Calculated properties

- BeFLiO4S (C222_1): HSE net magnetization 0.00 Bohr magnetons per atom
- ClEu2PtSb (R3m): r²SCAN largest atomic magnetic moment 6.90 μ_B, saturation magnetisation μ_0M_s 1.21 T, magnitude of the spin polarisation P at the Fermi energy 75 %, energy gain of the FM state over the most stable alternative spin configuration 11 meV per magnetic atom
- SmBiPo (P4/nmm): r2SCAN+rVV10 ρ 9.99 g cm⁻³, energy relative to the most stable decomposition products -74 meV per atom, total DOS at the Fermi energy 0.27 per eV per atom
- CuGeLi (I4_1/amd): r²SCAN ρ 5.59 g cm⁻³, energy relative to the most stable decomposition products 34 meV per atom, cohesive energy (E_coh) 3.32 eV/atom, total DOS at the Fermi energy 0.26 per eV per atom
- AcNiSn (Pnma), no spin: r²SCAN bulk modulus B 64 GPa
- NbP2 (C2/m): r²SCAN heat of formation -0.77 eV/atom
- P2Ta5V (C2): r²SCAN ρ 13.41 g cm⁻³, cohesive energy (E_coh) 7.01 eV/atom, total DOS at the Fermi energy 0.54 per eV per atom
- rock-salt LiBr (Fm-3m): PBE+SOC theoretical band gap Eg 4.73 eV; vs experiment: band gap 7.6 eV (NaCl structure)
- CoS8Zr4 (Pm), double counting: fixed, kelvin: 600: PBEsol+DMFT at 600 K with a fixed double counting DMFT magnetic-ion character of the band-edge states (lesser of the two edge values, 0 if there is no gap or a broad band defines it) 0.0 %
- CoO4P (Cmcm): r2SCAN+U volume 10.6 Å^3/atom
- RbCuHfTe3 (P21/m): r2SCAN+rVV10 heat of formation -0.91 eV/atom
- Rh2CoGe (I4/mmm), double counting: fixed, kelvin: 600: PBEsol+DMFT at 600 K with a fixed double counting DMFT magnetic-ion character of the band-edge states (lesser of the two edge values, 0 if there is no gap or a broad band defines it) 0.0 %, mean long-time local moment on cobalt in dynamical mean-field theory 1.4 μ_B
- antifluorite Na2S (Fm-3m), +1.5% biaxial strain in the (110) plane: PW91 E(ε) − E(0) 1.303 meV per atom, direction-averaged in-plane stress σip (positive for tension) 0.834 GPa
- As2HfMn (P6_3mc): r²SCAN volume 19.5 Å^3/atom
- tetragonal O3SrTi (I4/mcm), (100) surface plane, 5.5 Å film: GGA-PBEsol E_vac − E_VBM 5.57 eV; vs experiment: O3SrTi (cubic perovskite, Pm-3m): surface ionisation energy 7.5 eV ((001) face, photoelectron spectroscopy)
- AgCuIn2Te4 (I-4): GGA-PBEsol modulus of rigidity (Hill average) 17.25 GPa, VRH Young's modulus 46.16 GPa, Γ-point frequency of the computational cell's topmost phonon branch 172.1 cm^-1, excess enthalpy over a mechanical mixture of I-42d CuInTe2 and I-42d AgInTe2 2.269 meV per atom, Poisson's ratio νH in the Hill approximation 0.338, polycrystalline P-wave velocity 3.412 km s⁻¹